CaC2-type LaC$_{2}$
functional: r2SCAN meta-GGA
atomic volume: 17.1 Å3/atom
measured: volume 16.95 Å³/atom (diffraction)

hexagonal CuScY [No. 189]
functional: r2SCAN meta-GGA
atomic volume: 22.3 Å3/atom

orthorhombic CaO$_{2}$ [No. 33]
functional: CAM-B3LYP
atomic volume: 12.5 Å3/atom

monoclinic YPSe$_{4}$ [No. 14]
functional: r2SCAN+rVV10
atomic volume: 27.1 Å3/atom

antiperovskite SnCa$_{3}$O [No. 221], uniaxial strain ∥ [111]: -1.5%
functional: MACE-MPA-0 (machine-learned potential)
atomic volume: 22.9 Å3/atom
measured: unstrained SnCa3O (Pm-3m): volume 22.59 Å³/atom (diffraction)

C5H5AgN2O4 [C2/c]
functional: r2SCAN+rVV10
atomic volume: 9.9 Å3/atom
measured: volume 10.71 Å³/atom (296 K, diffraction)

Sc2GeSe [P63/mmc]
functional: HSE06 hybrid DFT
atomic volume: 21.1 Å3/atom

rhombohedral InRh$_{6}$Ru$_{9}$MgLa$_{3}$As$_{48}$ [No. 148]
functional: r2SCAN meta-GGA
atomic volume: 18.6 Å3/atom

RbRhNpS3 [P21/m]
functional: r2SCAN+rVV10
atomic volume: 26.1 Å3/atom

T′-Nd$_{2}$CuO$_{4}$
functional: r2SCAN meta-GGA
atomic volume: 13.6 Å3/atom
measured: volume 13.53 Å³/atom (diffraction)

triclinic Ti$_{5}$Bi$_{4}$Sr$_{2}$O$_{18}$ [No. 1]
functional: r2SCAN meta-GGA
atomic volume: 12.7 Å3/atom

trigonal In$_{2}$Al$_{4}$As$_{5}$Bi [No. 156]
functional: r2SCAN meta-GGA
atomic volume: 26.1 Å3/atom